crystal  space group  method  result  measured
ZrSnS4  C2/m  r2SCAN+rVV10  rigidity modulus 21.0 GPa; E 52.3 GPa; negative ratio of transverse to axial strain 0.25; density 4.04 g/cm^3; bulk modulus −V(∂P/∂V) 26.2 GPa; elastic anisotropy index Aᵁ 4.7  -
Cu3GeO4  Pmn2_1  DFT-r2SCAN  rigidity modulus 25.8 GPa; E 71.2 GPa; negative ratio of transverse to axial strain 0.38; density 5.90 g/cm^3; bulk modulus −V(∂P/∂V) 85.5 GPa; elastic anisotropy index Aᵁ 7.4  -
Pt4Ga3Al  R3  DFT-r2SCAN  rigidity modulus 67.3 GPa; E 181 GPa; negative ratio of transverse to axial strain 0.35; density 14.3 g/cm^3; bulk modulus −V(∂P/∂V) 197 GPa; elastic anisotropy index Aᵁ 0.00  -
Zr2Al3Si2  C2/m  DFT-r2SCAN  rigidity modulus 75.2 GPa; E 188 GPa; negative ratio of transverse to axial strain 0.25; density 4.54 g/cm^3; bulk modulus −V(∂P/∂V) 127 GPa; elastic anisotropy index Aᵁ 0.29  -
orthorhombic BaBr2  Pnma  r2SCAN+rVV10  rigidity modulus 12.3 GPa; E 32.6 GPa; negative ratio of transverse to axial strain 0.32; density 4.90 g/cm^3; bulk modulus −V(∂P/∂V) 30.6 GPa; elastic anisotropy index Aᵁ 0.42  density = 4.8 g/cm³ (298 K), bulk modulus = 38.6 GPa
CaIr2Al3  Cmcm  DFT-r2SCAN  rigidity modulus 48.5 GPa; E 126 GPa; negative ratio of transverse to axial strain 0.30; density 7.72 g/cm^3; bulk modulus −V(∂P/∂V) 98.5 GPa; elastic anisotropy index Aᵁ 1.4  -
half-Heusler LiZnAs  F-43m  DFT-r2SCAN  rigidity modulus 46.9 GPa; E 112 GPa; negative ratio of transverse to axial strain 0.19; density 4.75 g/cm^3; bulk modulus −V(∂P/∂V) 61.1 GPa; elastic anisotropy index Aᵁ 0.07  density = 4.58 g/cm³ (zincblende)
Ti4ZnN2  Cmcm  DFT-r2SCAN  rigidity modulus 124 GPa; E 306 GPa  -
Sr3Ga2S6  C2/c  DFT-r2SCAN  rigidity modulus 21.3 GPa; E 54.1 GPa; negative ratio of transverse to axial strain 0.27; density 3.63 g/cm^3; bulk modulus −V(∂P/∂V) 39.3 GPa; elastic anisotropy index Aᵁ 0.65  -
CuGe2P3  Cc  DFT-r2SCAN  rigidity modulus 59.3 GPa; E 146 GPa; negative ratio of transverse to axial strain 0.23; density 4.37 g/cm^3; bulk modulus −V(∂P/∂V) 90.3 GPa; elastic anisotropy index Aᵁ 0.44  CuGe2P3 (alloy, F-43m): bulk modulus = 86.7 GPa; CuGe2P3 (phase not stated): density = 4.318 g/cm³
Cu6ZnSi  P-6m2  DFT-r2SCAN  rigidity modulus 51.5 GPa; E 139 GPa; negative ratio of transverse to axial strain 0.35; density 8.41 g/cm^3; bulk modulus −V(∂P/∂V) 159 GPa; elastic anisotropy index Aᵁ 0.40  -
Sr2NbO4  I4/mmm  DFT-PBEsol  rigidity modulus 65 GPa; E 170 GPa  -
TiAgZn2  P4/mmm  DFT-r2SCAN  rigidity modulus 48.8 GPa; E 128 GPa; negative ratio of transverse to axial strain 0.31; density 7.68 g/cm^3; bulk modulus −V(∂P/∂V) 112 GPa; elastic anisotropy index Aᵁ 1.3  -
NiRh4ZnGa2  P4/mmm  DFT-r2SCAN  rigidity modulus 96.3 GPa; E 251 GPa; negative ratio of transverse to axial strain 0.31; density 10.6 g/cm^3; bulk modulus −V(∂P/∂V) 215 GPa; elastic anisotropy index Aᵁ 0.32  -
LiCa2Mg2AlN4  P2_1/c  DFT-r2SCAN  rigidity modulus 86 GPa; E 205 GPa  -
low-cristobalite GaPO4  -  DFT-r2SCAN  rigidity modulus 25 GPa; E 53 GPa  -